With hybrid DFT (HSE06), we obtain for triclinic C$_{14}$H$_{12}$CuN$_6$O$_2$S$_2$ (P$\bar{1}$) a magnitude of the largest Cu magnetic moment within atomic spheres of 0.74 Bohr magnetons.

Calculations on orthorhombic Hf$_3$ZnN (Cmcm) with r2SCAN+rVV10 yield a bulk modulus of 166 GPa.

Calculations on tetragonal Ca$_4$Sb$_2$Te (I$\bar{4}$2d) (for T = 300 K) with r2SCAN+rVV10 yield a phononic part of the thermal conductivity of 1.8 W m-1 K-1, a monoisotopic lattice thermal conductivity of 1.8 W m-1 K-1, a lattice thermal conductivity including grain-boundary scattering (100 nm grains) of 1.4 W m-1 K-1, a lattice thermal diffusivity of 1.3 mm²/s, an isochoric heat capacity Cv of 1.33 MJ/(m³ K) and a mode-heat-capacity-weighted average anharmonic linewidth as a percentage of frequency of 1.9.

With HISS, we obtain for tetragonal Zr$_2$PdSb$_3$ (P$\bar{4}$m2) a wavenumber of the lowest-lying optical phonon at the Brillouin zone centre (negative if imaginary) of 55.05 cm⁻¹.

Calculations on orthorhombic Sb$_7$O$_6$F$_9$ (Aem2) with r2SCAN+rVV10 yield an E above hull of 57 meV per atom, a cohesive energy per atom of 4.02 eV atom⁻¹, a crystallographic density D$_x$ of 5.19 g/cm3 and a spin-orbit-corrected formation energy per atom of -1.981 eV atom⁻¹.

Calculations on Y3Ag4Ga2 (C2/m) with DFT (r2SCAN) yield a distance between the nearest silver and gallium atoms of 2.60 Å and a distance between the nearest yttrium and silver atoms of 3.11 Å.

With DD-r2SCANH, we obtain for monoclinic Ag$_2$Ga$_2$GeO$_6$ (C2/m) (external pressure of 9 GPa) a theoretical E$_g$ (direct) of 3.680 eV.

Calculations on tetragonal Y$_4$CoZn$_3$ (P4/mmm) with DFT (r2SCAN) yield a distance between the nearest yttrium and cobalt atoms of 2.98 Å and a distance between the nearest yttrium and zinc atoms of 3.07 Å.

With MACE-MPA-0 (machine-learned potential), we obtain for tetragonal ZrNbSn (I4/mmm) a volume per atom of 21.4 Å3/atom.

With PBE0, we obtain for a substitutional strontium impurity at the zirconium site paired with a substitutional calcium impurity at the zirconium site in m-ZrO$_2$ (remark: the host may rearrange around Ca_Zr–Sr_Zr(-2); the host may rearrange around Sr_Zr(0)) a pair binding energy (positive if bound) for Ca$_{Zr}$ (q = -2) + Sr$_{Zr}$ (q = 0) -> (Ca$_{Zr}$–Sr$_{Zr}$) (q = -2) of 0.99 eV.

With r2SCAN+rVV10 shifted to the HSE06 gap, we obtain for Ra2BiI (R-3m) a RI (long-wavelength limit) of 2.59, an ε$_{inf}$ of 6.73, a n at 589 nm of 2.96, a birefringence Δn at long wavelengths of 0.064, a 589 nm birefringence of 0.039 and a direct absorption edge (α = 1 μm⁻¹) of 1.46 eV.

With PBE0, we obtain for orthorhombic LuCuPbSe$_3$ (Cmcm) a theoretical maximum gap around the Fermi energy of 2.630 eV and a theoretical energy gap between occupied and unoccupied states of 2.630 eV.

Calculations on orthorhombic ZrTiHf$_2$O$_8$ (C222) with DFT (LDA) (remark: doubtful: it includes the strain energy of another functional's geometry) yield a formation energy per atom of -3.76 eV atom⁻¹.

Calculations on monoclinic In$_4$Sn$_5$ (C2/m) with DFT (r2SCAN) yield a real part of the dielectric function at 633 nm of -38 and an imaginary part of the relative permittivity at 633 nm of 36.

With r2SCAN+rVV10, we obtain for K4Ce3PaS8 (R-3m) an E above hull of 28 meV per atom, a cohesive energy per atom of 5.04 eV atom⁻¹, a crystallographic density D$_x$ of 4.02 g/cm3 and a spin-orbit-corrected formation energy per atom of -2.027 eV atom⁻¹.

With DFT (r2SCAN), we obtain for Sc14HfNb (Amm2) a site-resolved magnetic moment (Nb) of -0.35 Bohr magnetons.

Calculations on monoclinic CaFeGe$_2$O$_6$ (C2/c) with DFT (PBEsol) yield a volume per atom of 11.8 Å3/atom.

With r2SCAN+rVV10, we obtain for tetragonal Pb$_3$HfTi$_2$O$_9$ (P4mm) (remark: doubtful: it relaxed to a cell whose proportions differ from the given one's by over 8%) an average electron effective mass of 0.86 m_e.

Calculations on the Pa$\bar{3}$ SrN$_2$O$_6$(100)/Fd$\bar{3}$m germanium(100) heterojunction with r2SCAN+rVV10 with HSE06 band edges yield a VBO (SrN$_2$O$_6$ − Ge) of -5.03 eV and a CBO (SrN$_2$O$_6$ − Ge) of 0.0840 eV.

When GeSe (Pnma) is measured, the surface electron affinity is 4.27 eV (ionisation energy less the band gap). With r2SCAN+rVV10, we obtain for the (201) surface plane of alpha-GeSe (Pnma) (Se-terminated, with Se and 2 Ge beneath, from the bulk band edges) an E$_{vac}$ − E$_{CBM}$ of 4.26 eV.

Calculations on Cu2GeO3 (Cc) with hybrid DFT (HSE06) yield a theoretical band gap E$_g$ of 1.55 eV.

Calculations on MgPdZn (Cmcm) with DFT (r2SCAN) yield a volume per atom of 15.2 Å3/atom.

With DFT (r2SCAN), we obtain for the (001) surface plane of tetragonal Ba$_{15}$SrCa$_4$ (P4/mmm) (BaCa-terminated, with 2 Ba beneath) a work function Φ of 2.45 eV.

With DFT (r2SCAN), we obtain for orthorhombic BiNbO$_4$ (Pnna) (for T = 600 K) a size of cubic forces relative to harmonic forces in per cent for classical thermal motion of 20, a Γ$_{4ph}$ as a percentage of Γ$_{total}$ for heat-carrying phonons of 21 and a percentage contribution of tunneling to thermal conductivity of 43.